Calculated properties

crystal & space group & case & method & remark & result & expt. \\
\hline
PbO & P2$_1$2$_1$2$_1$ & - & HSE & - & computed smallest valence-to-conduction band separation at the same k-point 2.95 eV; computed E$_g$^SOC 2.60 eV; computed smallest direct gap including spin–orbit coupling (SOC) 2.75 eV & PbO (P4/nmm): smallest direct gap 2.84 eV (300 K, optical absorption); PbO (tetragonal alpha-PbO, P4/nmm): band gap 1.9 eV (optical measurement) \\
GeSe glass & - & - & r2SCAN+rVV10 & a learned potential made the glass & volumetric mass density 4.778 g/cc; elastic modulus 30.364 GPa; mean coordination number 3.010; mean bond length 2.483 Å; ΔE$_f$ -0.117 eV per atom & - \\
Be$_2$Al$_2$Si$_2$P$_5$N & P1 & -3.6% uniaxial strain along [100] & r²SCAN & doubtful & total (electronic + ionic) dielectric constant 11.4 & - \\
KRhUS$_3$ & Cmcm & - & r²SCAN & - & current spin polarization -17 % & - \\
TiAuIn$_2$ & P4/mmm & - & GGA-PBEsol & - & lowest zone-centre optic mode frequency (negative when imaginary) 59.34 1/cm; ρ$_{ph}$(300 K) in the ab plane 22.88 μΩ cm; c-axis resistivity due to electron-phonon scattering at room temperature 16.06 μΩ cm; e-ph coupling constant 0.258; 300 K electron mean free path 8.695 nm & - \\
CaCuMg$_{14}$O$_{16}$ & P4/mmm & - & r²SCAN & - & μ$_{0M}$ 0.038 T & - \\
Fr$_2$AmBr$_4$ & I4/mmm & - & r2SCAN+rVV10 & - & m$_h$ (∥ ab) 2.2 m0 & - \\
C$_{16}$H$_{11}$NOS$_2$ & P$\bar{1}$ & - & r2SCAN+rVV10 & - & E$_{form}$ -0.01 eV per atom & - \\